Compound & Symmetry & Case & Method & Remark & Result & lab value \\
\hline
Fe2Rh3Cu & P-3m1 & - & r2SCAN & - & E$_{form}$ -0.17 eV atom⁻¹ & - \\
ScAlNAs & No. 160 & in the unit cell of GaAlNAs & r2SCAN & - & mean density of states in a window of roughly ±0.2 eV centred on E$_{F}$ 0.082 states/eV per atom & - \\
Sc$_{2}$Zn$_{2}$Ga & No. 65 & - & r2SCAN & - & volume-specific absorption cross-section σ$_{abs}$/V of a small sphere in H₂O (400–700 nm) 18 μm²/μm³; volume-specific absorption cross-section σ$_{abs}$/V of a small sphere in H₂O (700–1350 nm) 7.5 μm²/μm³ & - \\
C$_{34}$H$_{30}$N$_{4}$O$_{12}$ & No. 2 & - & r²SCAN + spin-orbit coupling & - & spin splitting of the valence band 0.00 meV; valence-band linear Rashba/Dresselhaus spin-splitting coefficient 0.00 eV Å; spin-orbit-induced spin splitting in the conduction band 0.00 meV; conduction-band spin-splitting constant α 0.00 eV Å & - \\
ZrNi$_{15}$In$_{4}$ & No. 123 & - & r2SCAN & - & Fermi-level DOS projected onto Zr 4d orbitals (per eV per Zr atom) 0.21; Fermi-level DOS projected onto Ni 3d orbitals (per eV per Ni atom) 0.78; Fermi-level DOS projected onto In 5s orbitals (per eV per In atom) 0.094; Fermi-level DOS projected onto In 5p orbitals (per eV per In atom) 0.14 & - \\
rhodium monophosphide (RhP) & No. 62 & - & r2SCAN & - & mean Rh Bader volume 14.1 Å^3; mean P Bader volume 13.8 Å^3 & - \\
MgCd3(CO3)4 & R-3 & - & r2SCAN & - & electron eff. mass (ab plane) 0.50 m₀; electron effective mass along c 3.2 m₀ & - \\
Zr$_{6}$MnSn$_{2}$ & No. 189 & under 6 GPa & PBEsol+DMFT & - & largest local d moment surviving at long times in the paramagnet 0.375 Bohr magnetons; largest instantaneous d-shell moment m$_{inst}$ 2.007 Bohr magnetons; quasiparticle mass renormalisation 1.077 & - \\
MoNi$_{3}$/AlP (001) & - & - & r²SCAN with HSE06 band edges & this method failed its lab check & Schottky barrier Φ$_{n}$ 0.82 eV; Schottky barrier Φ$_{p}$ 1.44 eV & - \\
Y$_{2}$RhSi$_{3}$ & No. 194 & Hf$_\text{Y}$ center (next to 12 Si), 1 in every 8 substituted & r2SCAN & - & a 8.115 Å; length of lattice vector c 7.810 Å; ⟨d$_{NN}$⟩ (dopant site, 12-fold coordination) 3.019 Å; ΔV$_{atom}$/V$_{atom}$ -2.541 % & - \\
amorphous Si50B34Zr16 oxynitride with 5% N & - & - & r²SCAN+rVV10 & a learned potential made the glass & density 2.668 g cm⁻³; Young's modulus 57.283 GPa; average cation coordination number 3.908; average bond length 1.660 Å; energy of formation from the elements -2.807 eV atom⁻¹ & - \\
lithium potassium sulfate (KLiSO$_{4}$) & No. 216 & - & SevenNet-0 (machine-learned potential) & - & E$_{form}$ -1.90 eV atom⁻¹ & - \\
RhPSe & No. 198 & O$_\text{Se}$ center, at the allowed chemical potentials that minimize its formation energy & r²SCAN with HSE06 band edges & - & defect formation energy with E$_{F}$ halfway between the VBM and CBM 1.61 eV & - \\
L21 Fe$_{2}$TaGa & - & - & r²SCAN + spin-orbit coupling & - & anisotropy constant K 1.99 MJ/m³; E$_{MAE}$ 0.33 meV per magnetic atom & - \\
KAlSeTe & No. 4 & - & PET-OMat-S (machine-learned potential) & - & shear modulus (VRH average) 10.63 GPa; VRH Young's modulus 27.44 GPa; maximum zone-centre vibrational frequency of the computational cell 364.7 1/cm; relative energy E$_{rel}$ (reference: I212121 ordering) -14.30 meV per atom; Hill-averaged Poisson ratio 0.290; longitudinal wave speed c$_{L}$ in a polycrystal 3.260 km s⁻¹ & - \\
Y3Mg2Au3In & Amm2 & (011) surface, ending in In over Au & r2SCAN & - & work function Φ 4.19 eV & - \\
SrIrO$_{4}$ & No. 36 & - & r²SCAN + spin-orbit coupling & - & anisotropy constant K 21.5 MJ/m³ & - \\
Pd$_{6}$Au$_{2}$In & No. 12 & - & r2SCAN & - & imaginary part of the interband dielectric function at 3 eV 10; imaginary part of the interband dielectric function at 5 eV 5.3 & - \\
wurtzite-stannite Cu$_{2}$HgSiS$_{4}$ & - & - & SevenNet-l3i5 (machine-learned potential) & - & mean atomic volume 19.7 Å3/atom & - \\
K$_{6}$HgSe$_{4}$ & No. 186 & - & r²SCAN+rVV10 & - & modulus of rigidity (G) 9.0 GPa; Young's modulus 23.7 GPa; Poisson's coefficient ν 0.31; density 3.45 g cm⁻³; K 20.1 GPa; universal anisotropy index A^U 0.41 & density = 3.404 g/cm³ (hexagonal, X-ray density) \\
LaPtI & P-3m1 & - & r²SCAN+rVV10 & - & hull distance 0.0 meV per atom; cohesive energy per atom 5.38 eV atom⁻¹; density 7.88 g cm⁻³; E$_{form}$ (SOC) -1.414 eV atom⁻¹ & - \\
KCl3 & R-3m & - & GW (G₀W₀@PBE) & - & calculated band gap 5.73 eV & - \\
fluorite thorium dioxide & - & - & r2SCAN & - & mean atomic volume 14.7 Å3/atom & volume = 14.57 Å³/atom (diffraction) \\
R-3m SmSI(0001) on P-31m InSiTe3(0001) & - & - & r²SCAN+rVV10 with HSE06 band edges & 4f levels left out & hole barrier from SmSI into InSiTe$_{3}$ -1.26 eV; electron barrier from InSiTe$_{3}$ into SmSI 1.05 eV & - \\